Simulation summary

Ba2AlTaO6 (Fm-3m), electrons by HSE06 with spin–orbit coupling -> Seebeck coefficient at 900 K (doping 1e+18 per cm³) -754 μV/K, Seebeck coefficient at 900 K (doping 1e+19 per cm³) -556 μV/K, Seebeck coefficient at 900 K (doping 1e+20 per cm³) -361 μV/K, Seebeck coefficient at 900 K (doping 1e+21 per cm³) -182 μV/K
orthorhombic AgPtY₂ (Amm2) by r2SCAN -> elastic constant (C11) 124 GPa, elastic constant (C12) 71.3 GPa, elastic constant (C13) 83.6 GPa, elastic constant (C22) 108 GPa, elastic constant (C23) 67.0 GPa, elastic constant (C33) 133 GPa
PrRhGe (Pnma) by r2SCAN (remark: 4f moments left out) -> magnetic moment 0.00 μB/atom
monoclinic Rb₃NpO₄(OH)₂·H₂O (P2₁/c) by r2SCAN -> energy above hull 0.0 meV/atom, cohesive energy 4.28 eV/atom, density 4.61 g/cm³, formation energy with spin-orbit coupling -1.916 eV/atom
Pu(PO4)F (Pnma) by r2SCAN -> theoretical least direct gap 1.31 eV, theoretical band gap with spin-orbit coupling 1.36 eV
tetragonal Ag₄CaP₂ (P4₂/mnm) by PBEsol -> density of states within about 0.4 eV of the Fermi level 0.183 states/eV per atom
CaFe2O4-type SrY₂O₄(001)/cubic CaO(100) junction by r2SCAN+rVV10 -> work of separation 1.23 J/m², shortest distance across 2.37 Å, interface dipole 0.809 eV
rhombohedral Br₈Pb₃Sr (R3̄m) by r2SCAN+rVV10 -> electron density of states mass 2.0 m_e, effective density of conduction states at 300 K 6.9e+19 per cm³, distance to the next conduction band 0.52 eV, hole mass 1.4 m_e, hole density of states mass 3.4 m_e, effective density of valence states at 300 K 1.6e+20 per cm³
orthorhombic C₂Cr₂V (Cmcm) by HSE06 -> theoretical band gap 0.00 eV
tetragonal In₅Zr₂ (P4/mbm) by r2SCAN -> shear modulus 49.2 GPa, Young's modulus 122 GPa, Poisson ratio 0.24, density 7.57 g/cm³, hydrostatic bulk modulus 77.8 GPa, universal anisotropy index 0.08
orthorhombic Cu₂MgS₄Si (Pmn2₁), Ga(Si) center, 1 in 4 by HSE06 -> theoretical widest gap near the Fermi level 2.958 eV, theoretical gap between filled and empty levels 0.000 eV [expt.: undoped Cu2MgS4Si (orthorhombic, Pmn21): band gap = 3.2 eV]
La3InO6 (P21/c) by r2SCAN -> electronic permittivity 4.39, lowest optical vibration at Γ 58 cm⁻¹, highest vibration at Γ, with the longitudinal shift 595 cm⁻¹
Bi3SbO7 (C2221) by r2SCAN -> theoretical least direct gap with spin-orbit coupling 2.19 eV [expt.: Bi3SbO7 (P-1): band gap = 2.71 eV (powder, UV-vis diffuse reflectance)]
RbNaMg2P2 (P4mm) by r2SCAN (remark: without LO-TO splitting) -> highest zone-center phonon 354 cm-1
monoclinic Cu₂Te₃Zr (C2/m), (0 0 1) surface plane, 21.4 Å film by LDA -> work function 4.47 eV
tetragonal zircon BiO₄V by SevenNet-0 (machine-learned potential) -> volume 14.9 Å³/atom [expt.: volume = 14.63 Å³/atom (diffraction)]
LiEuAsS3 (P21/c) by r2SCAN -> resistivity times mean free path along worst axis 899 ×10⁻¹⁶ Ω m², spin polarisation of current -11 %
orthorhombic CdO₈TeZr₂ (Cmmm) by r2SCAN -> nearest neighbours (Te–O) 1.92 Å, nearest neighbours (Zr–O) 2.03 Å, nearest neighbours (Cd–O) 2.16 Å
PbSiTe3 (P-31m) by r2SCAN+rVV10 -> magnetic moment 0.00 μB/atom
orthorhombic AgCaIn₆ (Cmmm) by r2SCAN -> shear modulus 6.7 GPa, Young's modulus 19.1 GPa, Poisson ratio 0.43, density 6.89 g/cm³, hydrostatic bulk modulus 43.3 GPa, universal anisotropy index 12
monoclinic AgBrCl (P2₁/m) by LDA -> density of states within about 0.2 eV of the Fermi level 0.719 states/eV per atom
rhombohedral BNaS₂ (R3̄c), F(S) center, site 18e at 0.24 0 0.25 by r2SCAN with HSE06 band edges -> unpaired electrons (charge +1) 0.00, unpaired electrons (charge 0) 1, unpaired electrons (charge -1) 0.00
cubic IrMoNbZr (F4̄3m) by optB88-vdW -> volume 17.2 Å³/atom
tetragonal Ba₂ClO₃Tm (P4/nmm) by r2SCAN -> nearest neighbours (Tm–O) 2.10 Å, nearest neighbours (Ba–O) 2.53 Å, nearest neighbours (Tm–Cl) 3.06 Å